Computed values

At the r²SCAN+U level, V₂Ca₄O₉ (space group P2₁/m) shows a shear modulus of 26 GPa and a Young's modulus of 69 GPa.
According to r²SCAN+rVV10 with HSE06 band edges, P63/mmc Ti(10-10) on Pnma InSbS3(001) (remark: this method failed a lab check: a barrier's change between two metals on one substrate) has an electron barrier of 0.181 eV and a hole barrier of 1.97 eV.
According to r²SCAN, Pt₄Mg₄Sr₃ (space group Immm) has a unscreened plasma energy of free electrons of 3.60 eV, a least unscreened plasma energy over polarisations of 2.64 eV, a lowest plasmon of 6.51 eV, a plasmonic quality −ε1/ε2 at 633 nm of 0.39, a sunlight absorbed by an opaque piece of 42 % and a daylight through a 10 nm film of 36 %.
According to DSH, Ag3As11 (space group Cm) (-1% biaxial strain in the (001) plane) has a calculated band gap of 0.88 eV.
According to ensemble Monte Carlo (on r²SCAN's valleys corrected by HSE06), CdSiN₂ (space group Pna2₁) has a maximum drift velocity of electrons of 2.53 10⁷ cm/s, a field at which electrons reach 90% of their maximum velocity of 260 kV/cm, an electron mobility along the field by Monte Carlo of 350 cm²/(V s), a mean energy of electrons at 100 kV/cm of 0.075 eV, a mean velocity of electrons over their first 50 nm at 100 kV/cm of 1.38 10⁷ cm/s and a drift velocity of electrons at 100 kV/cm of 1.48 10⁷ cm/s.
According to r²SCAN+rVV10, Rh₂Te₂IBr (space group Cm) has a rms displacement at 298 K (Rh, a) of 0.100 Å, a rms displacement at 298 K (Rh, b) of 0.082 Å, a rms displacement at 298 K (Rh, c) of 0.081 Å, a rms displacement at 298 K (Te, a) of 0.098 Å, a rms displacement at 298 K (Te, b) of 0.088 Å and a rms displacement at 298 K (Te, c) of 0.092 Å.
At the r²SCAN level, L21 InAg₂Y shows an elastic constant (C11) of 102 GPa, an elastic constant (C12) of 77.3 GPa and an elastic constant (C44) of 44.9 GPa.
Experiment gives CoBr2 (P-3m1) an ordered moment of 2.8 μB (hexagonal, for Co, neutron diffraction). At the HSE06 level, CoBr2 (space group P-3m1) shows a spin moment of Co of 2.68 μB.
According to r²SCAN, MnAu2Sn3 (space group P3m1) has a formation energy of -0.15 eV per atom.
According to r²SCAN, GaCr₃Nb₂ (space group R-3m) has a quadrupole coupling size (Cr) of 12.4 MHz, a highest NQR line (Cr) of 6.22 MHz, a field gradient Vzz (Ga) of -5.09 ×10²¹ V/m², a field gradient's asymmetry (Ga) of 0.00, a quadrupole coupling size (Ga) of 21.0 MHz and a highest NQR line (Ga) of 10.5 MHz.
According to r²SCAN, CoAl3 (space group Pnma) has a highest phonon frequency of 438 cm-1, a mean phonon frequency of 261 cm-1, a Debye temperature of the mean phonon frequency of 500 K, a widest phonon gap of 0 cm-1, a zero point energy of 48.5 meV/atom and an isochoric specific heat at 298 K of 0.619 J/(g K).
According to r²SCAN+rVV10, V₂NbSe₆ (space group C2/m) has a mean Bader charge (Nb) of 1.69 e, a mean Bader charge (V) of 1.39 e and a mean Bader charge (Se) of -0.74 e.
According to PBEsol, In4GaP4Sb (space group Imm2) has a lowest optical phonon at the zone centre (negative if imaginary) of 34.18 cm⁻¹.
At the r²SCAN level, Tb on AlAs(110) shows an interface energy of -1.59 J/m².
At the r²SCAN level, VTi₃Se₆ (space group R-3) shows a volume of 20.6 Å³ per atom.
According to r²SCAN+rVV10 shifted to the HSE06 gap, Ta₃SeIBr₆ (space group P3m1) has a calculated onset above band gap of 0.00 eV, an onset of direct absorption at 10 per μm of 1.88 eV, a direct absorption at 589 nm of 3.7 per μm and an efficiency of an ideal solar cell 0.5 μm thick by direct absorption of 29.6 %.
At the r²SCAN level, Pt₅NiHf₂ (space group Pbam) shows a field gradient Vzz (Hf) of -3.37 ×10²¹ V/m², a field gradient's asymmetry (Hf) of 0.15, a quadrupole coupling size (Hf) of 275 MHz, a highest NQR line (Hf) of 58.7 MHz, a field gradient Vzz (Ni) of -2.22 ×10²¹ V/m² and a field gradient's asymmetry (Ni) of 0.11.
At the r²SCAN level, Ca2Mg15In2 (space group R-3m) shows a resistivity times mean free path along worst axis of 27.5 ×10⁻¹⁶ Ω m².
According to r²SCAN, CuPdMgY (space group F-43m) has a nearest neighbours (Mg–Pd) of 2.89 Å, a nearest neighbours (Y–Cu) of 2.89 Å and a nearest neighbours (Y–Pd) of 2.89 Å.
At the r²SCAN level, In₃ZnCa₄ (space group P4/mmm) shows an elastic constant (C11) of 57.0 GPa, an elastic constant (C12) of 23.9 GPa, an elastic constant (C13) of 32.0 GPa, an elastic constant (C33) of 51.5 GPa, an elastic constant (C44) of 39.4 GPa and an elastic constant (C66) of 38.1 GPa.
According to r²SCAN, RhNiGe (space group Pnma) has a field gradient Vzz (Ge) of 3.30 ×10²¹ V/m², a field gradient's asymmetry (Ge) of 0.12, a quadrupole coupling size (Ge) of 15.7 MHz and a highest NQR line (Ge) of 2.61 MHz.
At the r²SCAN level, InAuTi₄N₂ (space group P-6m2) shows an electrons per atom (filled shells, Ti 3d) of 2.7, a band centre from the Fermi level (filled shells, Ti 3d) of -2.55 eV, an electrons per atom (filled shells, Au 5d) of 9.6, a band centre from the Fermi level (filled shells, Au 5d) of -4.84 eV, an electrons per atom (filled shells, In 5s) of 1.1 and a band centre from the Fermi level (filled shells, In 5s) of -5.96 eV.
At the r²SCAN level, AlInO₃ (space group Pnma) (calculated at 300 K) shows a lattice thermal conductivity within one 100 nm grain (a) of 4.5 W/(m K), a lattice thermal conductivity within one 100 nm grain (b) of 4.4 W/(m K) and a lattice thermal conductivity within one 100 nm grain (c) of 4.6 W/(m K).
In experiments on BP (F-43m), the smallest direct gap is 4.25 eV (film, photo- and electroreflectance). At the r²SCANh level, zinc-blende BP (space group F-43m) (-1.2% uniaxial strain along [001]) shows a calculated smallest direct gap of 4.104 eV, an energy relative to the unstrained cell of 1.875 meV/atom and a uniaxial stress, positive in tension of -4.147 GPa.
According to r²SCAN, ZnSbF₅ (space group C2/c) has a shear modulus of 15.8 GPa, a Young's modulus of 42.0 GPa, a Poisson ratio of 0.33, a density of 4.58 g/cm³, a hydrostatic bulk modulus of 36.3 GPa and a universal anisotropy index of 11.
At the r²SCAN level, Os₃MnY₂ (space group P6₃/mmc) shows a volume of 17.9 Å³ per atom.
According to r²SCAN with HSE06 band edges, an O self-interstitial in huntite (CaMg₃C₄O₁₂) (remark: further charges may be stable) has a zero phonon line (electron capture at charge -1) of 3.78 eV and a mean phonon energy (electron capture at charge -1) of 95 meV.
At the HSE06 level, C₁₈H₁₈CuN₈O₁₆ (space group P-1) shows a calculated band gap of 2.98 eV.
According to r²SCAN, TiHfSi (space group P4/nmm) has a nearest neighbours (Ti–Ti) of 2.66 Å, a nearest neighbours (Ti–Si) of 2.67 Å and a nearest neighbours (Hf–Si) of 2.76 Å.
According to r²SCAN, LaMg2GaSi (space group I4mm) has a resistivity times mean free path along worst axis of 28.8 ×10⁻¹⁶ Ω m² and a spin polarisation of current of 21 %.
At the HSE06 level, a Ge dopant on an Al site paired with a N self-interstitial in w-AlN (remark: the host may rearrange around Ge_Al–N_i(-4); Ge_Al–N_i(-4) may not be converged) shows a binding energy (positive if they attract) (Ge_Al(-1) + N_i(-3) → Ge_Al–N_i(-4)) of 0.54 eV.
At the r²SCAN+rVV10 level, KSb₃O₄Cl₂ (space group Amm2) shows a shear modulus of 29 GPa and a Young's modulus of 73 GPa.